Calculations on Pt5AuP in P4/mmm with DFT (PBEsol) yield a V/N of 15 Å³/atom.
Experiment gives AlAs (F-43m) a volume of 22.67 Å³/atom (diffraction). Calculations on zinc-blende aluminium arsenide with DFT-LDA yield a V/N of 22 Å³/atom.
Calculations on WMoSSe3 in P21/m (at 1 GPa) with GFN1-xTB (tight binding) (remark: doubtful: it relaxed to a cell whose proportions differ from the given one's by over 8%) yield a V/N of 18 Å³/atom.
With r2SCAN+rVV10, we obtain for Tl4CdBr6 in P4/mnc a V/N of 31 Å³/atom.
Calculations on Sr2ZnSi in Amm2 with PET-OMAD-S (machine-learned potential) yield a V/N of 28 Å³/atom.
Calculations on SnC in P42/mnm (+1% uniaxial strain along [001]) with DFT (PBEsol) yield a V/N of 17 Å³/atom.
Calculations on Mn15Co4Ga in P4/mmm with r2SCAN meta-GGA yield a V/N of 13 Å³/atom.
As measured, YBi2O4Br (P4/mmm) has a volume of 17.10 Å³/atom (diffraction). With r2SCAN meta-GGA, we obtain for YBi2O4Br in P4/mmm a V/N of 17 Å³/atom.
Calculations on YCu2Zn in Pnma with r2SCAN meta-GGA yield a V/N of 17 Å³/atom.
Calculations on BaSr4Ca in P4/mmm with DFT (PBEsol) yield a V/N of 51 Å³/atom.
With SevenNet-0 (machine-learned potential), we obtain for Cd2TaN3 in C2/m a V/N of 13 Å³/atom.
In experiments on ThPd (Pnma), the volume is 24.25 Å³/atom (diffraction). With r2SCAN meta-GGA, we obtain for ThPd in Cmcm a V/N of 25 Å³/atom.
Calculations on Pd2NiIn4 in R-3m with DFT (PBEsol) (remark: doubtful: two programs disagree under PBEsol) yield a V/N of 20 Å³/atom.
With MACE-MPA-0 (machine-learned potential), we obtain for Cr6CoRh in Pm-3 (1 + 1 superlattice) a V/N of 12 Å³/atom.
With r2SCAN meta-GGA, we obtain for SrZn2MoN4 in P4/nmm a V/N of 14 Å³/atom.
With r2SCAN meta-GGA, we obtain for RbCuH2 in Fddd a V/N of 17 Å³/atom.
Calculations on TlSrLaCuO5 in P4mm with r2SCAN meta-GGA yield a V/N of 14 Å³/atom.
With r2SCAN meta-GGA, we obtain for Zr8CN2 in C2/m a V/N of 18 Å³/atom.
Calculations on Sc4Sb3P in Cmmm with r2SCAN meta-GGA yield a V/N of 24 Å³/atom.
With r2SCAN+rVV10, we obtain for LiH2At in Cmcm a V/N of 21 Å³/atom.
Calculations on V4InGaN2 in P-6m2 with r2SCAN meta-GGA yield a V/N of 13 Å³/atom.
With r2SCAN+rVV10, we obtain for BaCa2Sb2 in P-3m1 a V/N of 38 Å³/atom.
With r2SCAN meta-GGA, we obtain for SrCaMgSi2O7 in P21 a V/N of 13 Å³/atom.
Calculations on Y2Cu4P5 in I4/mmm with r2SCAN meta-GGA yield a V/N of 16 Å³/atom.